Task: estimate the r2SCAN, for one domain at 0 K result for InBi2KO6 (space group R3).
Answer: absolute c-axis piezoelectric strain coefficient d33 2.5 pC/N

Q: What does r2SCAN+U+rVV10 give for CoCa2O2Br2 (space group I4/mmm)?
A: The mass per unit volume is 4.32 g/cm3 and the ΔE vs. competing phases is 10 meV/atom.

Task: estimate the r2SCAN result for Al3Co2La (space group P6/mmm).
Answer: bulk modulus K 98 GPa

Task: estimate the a calculation of masses (PBEsol's bands fitted to HSE06's, without spin-orbit coupling) result for MoSeS (space group P-3m1).
Answer: electron complexity factor (HSE06) 9.9, conduction-band DOS effective mass from HSE06 3.32 m_0, HSE06 conduction-band effective mass in the light-mass direction 0.62 m_0, HSE06 electron effective mass along the heaviest direction 1.08 m_0, minimum vertical separation between the two lowest conduction bands near the CBM (HSE06) 0.02 eV and assured electron complexity factor (HSE06) 5.7

Q: What does optB86b-vdW give for a free-standing 2D crystal of indium monoselenide (180°-twisted bilayer with Se in the hollow position)?
A: The bilayer binding energy is 0.302 J m-2.

Q: What does rev-vdW-DF2 give for NaH3Se2 (space group Cc)?
A: The mean atomic volume is 19.4 Å3/atom.

Task: estimate the PBEsol result for AuNiPdSn (space group P3m1) (-1% biaxial strain in the (11-20) plane).
Answer: mean atomic volume 17.6 Å3/atom

Task: estimate the r2SCAN result for TaSbO4F2 (space group Imma).
Answer: mass per unit volume 4.68 g/cm3, ΔE vs. competing phases 97 meV/atom and cohesion energy 5.36 eV/atom

Q: What does PBE give for TaK3Te4 (space group Cmc2_1)?
A: The ΔE vs. competing phases is -52 meV/atom.

Task: estimate the r2SCAN+rVV10 result for Bi2Ag3RbCs2 (space group R-3m).
Answer: mass per unit volume 6.19 g/cm3, ΔE vs. competing phases 40 meV/atom and cohesion energy 2.42 eV/atom

Q: What does r2SCAN+rVV10 give for TlLiAs2O6 (space group P-3)?
A: The formation energy per atom is -1.53 eV/atom.

Task: estimate the r2SCAN result for lithium gallium sulfide (space group I-42d).
Answer: theoretical electronic band gap 3.70 eV
Measurements on LiGaS2 (orthorhombic Pna21) find a band gap of 4.15 eV (single crystal, optical absorption).